DFT results

Crystal	Symmetry	System	Method	Remark	Volume per atom [A^3/atom]	experimental value
rhombohedral Ta12V	R-3m, #166	-	r2SCAN	-	18.2	-
rhombohedral NaPrSe2	R-3m, #166	-	PBEsol	-	26.4	-
monoclinic Sr2YMnO5	P21/m, #11	-	r²SCAN+U	-	14.1	-
La3NTe3	Pnma	-	r²SCAN+rVV10	-	31.3	-
Sn2Si2Ge3C	Cmm2	-	HSE12s	-	21.1	-
orthorhombic Al4P3Sb	Amm2, #38	-1.2% [100] uniaxial strain	GFN1-xTB (tight binding)	-	22.0	-
tetragonal Ba2SrCa7Mg2	I4mm, #107	-	BEEF-vdW	-	43.5	-
MnFeCoGa	Pmm2	2 + 2 superlattice	r2SCAN	doubtful: the cell may not be fully relaxed	12.3	-
Hf0.5Sc0.5Ge2	Cmcm	random alloy	r2SCAN	-	18.0	-
tetragonal LaSeS	P4/nmm, #129	-	r2SCAN	-	24.2	-
monoclinic ZrTiTe3	P21/m, #11	-	r2SCAN	-	27.4	-
tetragonal MgSnO2	I4mm, #107	(100) biaxial strain, ε = +1%	HSE06+D3	-	16.8	-
monoclinic ScSbS3	P21/m, #11	-	r²SCAN+rVV10	-	23.2	-
Zn6SSe2Te3	Pm	-3% biaxial strain in the (001) plane	PBEsol	-	23.5	-
trigonal GeSi4C5	P3m1, #156	-	PET-MAD-S 1.6 (machine-learned potential)	-	10.7	-
GdFeO3	Pnma	-	r2SCAN	-	11.5	volume 11.50 Å³/atom (diffraction)